Computed values

Compound  Space group  System  Functional  Volume per atom [Å³/atom]  experimental value
HfNb2O7  Pa-3  at 2 GPa  PET-MAD-S 1.6+D3(BJ) (machine-learned potential)  18  -
orthorhombic Sc-Zr-Al compound Sc<sub>9</sub>Zr<sub>4</sub>Al<sub>11</sub>  Cmmm  -  r²SCAN  20  -
tetragonal Ba-Sr-In compound Ba<sub>2</sub>SrIn  P4mm  -  HSEsol+SOC  48  -
monoclinic gadolinium nickel oxide (GdNiO<sub>2</sub>)  C2/m  -  r2SCAN+U  16  -
MgPbSe2  P4/mmm  -  SevenNet-0 (machine-learned potential)  26  -
tetragonal Mg-Pd-Cu compound Mg<sub>2</sub>PdCu  P4/mmm  -  r²SCAN  16  -
cubic Mn<sub>3</sub>O<sub>2</sub>(OH)<sub>2</sub>  I2<sub>1</sub>3  -  r2SCAN+U  12  -
rhombohedral Mo-Zn-Ga compound MoZn<sub>3</sub>Ga<sub>3</sub>  R-3m  -  PET-MAD-S 1.6 (machine-learned potential)  16  -
tetragonal Co-Ni-Ga compound CoNi<sub>2</sub>Ga  P4/mmm  uniaxial strain ε = -2% along [001]  r2SCAN+rVV10  11  -
hexagonal sodium titanium chloride (NaTi<sub>2</sub>Cl<sub>9</sub>)  P6<sub>3</sub>/m  -  r2SCAN+U+rVV10  25  -
tetragonal calcium iridium cobalt silicide (CaIrCoSi<sub>2</sub>)  I-4m2  -  DFT-LDA  15  -
TlI-type SnS  -  uniaxial strain ε = -0.8% along [010]  r2SCAN+rVV10  24  unstrained SnS (Pnma): volume 24.54 Å³/atom (diffraction)
TaZr2MoP4  Pmm2  -  AM05  16  -
orthorhombic Sr-Ag compound SrAg<sub>3</sub>  Pnma  -  DFT-LDA  21  -
rhombohedral potassium barium phosphide (KBa<sub>2</sub>P)  R3m  -  r2SCAN+rVV10  55  -
cubic calcium palladium fluoride (CaPdF<sub>6</sub>)  Fm-3m  (111) in-plane biaxial strain of +2%  PET-OMat-S (machine-learned potential)  19  unstrained CaPdF6 (R-3): volume 14.18 Å³/atom (diffraction)
triclinic C<sub>18</sub>H<sub>10</sub>Cl<sub>2</sub>O<sub>2</sub>  P-1  -  r2SCAN+rVV10  11  -
SrHgTi2O6  C2/c  -  r²SCAN  15  -
AlSiAs  Cm  -  GGA-PBEsol  22  -
Sc2Co3Pt  R-3m  -  r²SCAN  15  -
tetragonal CeNpO<sub>2</sub>Te  I4mm  -  r²SCAN  21  -
monoclinic CeMoBO<sub>6</sub>  P2<sub>1</sub>/c  -  r2SCAN+U  13  volume 12.64 Å³/atom (173 K, diffraction)
tetragonal osmium oxide (OsO<sub>4</sub>)  I-42m  -  LDA+U  14  OsO4 (C2): volume 16.43 Å³/atom (diffraction)
monoclinic NbPtS<sub>3</sub>Se  Pm  -  r2SCAN+D3(BJ)  19  -